Simulation summary

According to r2SCAN+U, rhombohedral SrCrTiP3O12 (R3c, rhombohedral) has an energy of formation of -2.8 eV/atom.

At the r2SCAN+rVV10 level, monoclinic barium gold bismuth phosphide (BaAu2BiP) (P21/m, monoclinic) shows an energy of formation of -0.6 eV/atom.

At the DFT-PBEsol level, monoclinic Ti6CN3 (P21/m, monoclinic) shows an energy of formation of -1.4 eV/atom.

At the r2SCAN+rVV10 level, monoclinic yttrium manganese phosphide (Y2Mn3P4) (C2/m, monoclinic) shows an energy of formation of -1.1 eV/atom.

At the DFT-r2SCAN level, monoclinic ThP2N4 (C2, monoclinic) shows an energy of formation of -0.9 eV/atom.

According to DFT-r2SCAN, tetragonal Ru-Rh compound Ru8Rh (I4/mmm, tetragonal) has an energy of formation of 0.1 eV/atom.

At the DFT-PBEsol level, monoclinic calcium zinc phosphide (Ca3Zn2P4) (C2/m, monoclinic) shows an energy of formation of -0.9 eV/atom.

According to r2SCAN+rVV10, monoclinic C10H12I4N2Pb (P21/c, monoclinic) has an energy of formation of -0.2 eV/atom.

At the DFT-r2SCAN level, tetragonal Al2Cu2RhNiHf2 (P-4m2, tetragonal) shows an energy of formation of -0.6 eV/atom.

At the DFT-r2SCAN level, tetragonal Y-Ir-Ag compound Y2IrAg (P4/mmm, tetragonal) shows an energy of formation of -0.6 eV/atom.

According to DFT-r2SCAN, monoclinic barium copper manganese selenide (BaCuMnSe3) (P21/m, monoclinic) has an energy of formation of -1.1 eV/atom.

According to DFT-r2SCAN, tetragonal AlIn2AsSb2 (I-4m2, tetragonal) has an energy of formation of -0.3 eV/atom.

Measurements on MoS2 (P63/mmc) find a formation enthalpy of -275.4 kJ/mol (298 K). At the HSE06+D3 level, MoS2 (P63/mmc) shows an energy of formation of -1.0 eV/atom.

According to DFT-r2SCAN, Li7VAs4 (C2/c) has an energy of formation of -0.8 eV/atom.

According to LAK, cubic titanium gallium antimonide (Ti6GaSb) (Pm-3, cubic) has an energy of formation of -0.3 eV/atom.

At the DFT-r2SCAN level, monoclinic nickel palladium telluride (Ni3Pd6Te) (C2/m, monoclinic) shows an energy of formation of -0.1 eV/atom.

Experimentally, AgF (Fm-3m) has a formation enthalpy of -205 kJ/mol (at 298 K, from a thermochemical table). According to PET-OMat (a learned potential that was trained on PBE), at its own relaxed structure and not DFT's, NaCl-type AgF has an energy of formation of -1.0 eV/atom.

According to DFT-r2SCAN, tetragonal Ca-La-Pd compound Ca4LaPd5 (P4/mmm, tetragonal) has an energy of formation of -0.7 eV/atom.

At the DFT-r2SCAN level, orthorhombic Ge4SSeTe2 (Fmm2, orthorhombic) shows an energy of formation of -0.1 eV/atom.

According to r2SCAN+rVV10, orthorhombic niobium platinum sulfide (Nb2Pt3S8) (Pbam, orthorhombic) has an energy of formation of -0.9 eV/atom.

At the DFT-r2SCAN level, tetragonal La-Fe-Sn compound LaFeSn (P4/nmm, tetragonal) shows an energy of formation of -0.4 eV/atom.

At the DFT-r2SCAN level, monoclinic sodium yttrium scandium sulfide (Na3Y2ScS6) (C2/m, monoclinic) shows an energy of formation of -2.1 eV/atom.

At the DFT-r2SCAN level, Y4NiSeS2 (P2/m) shows an energy of formation of -1.7 eV/atom.

At the r2SCAN+rVV10 level, triclinic C15H9Br3N2O2 (P1, triclinic) shows an energy of formation of -0.1 eV/atom.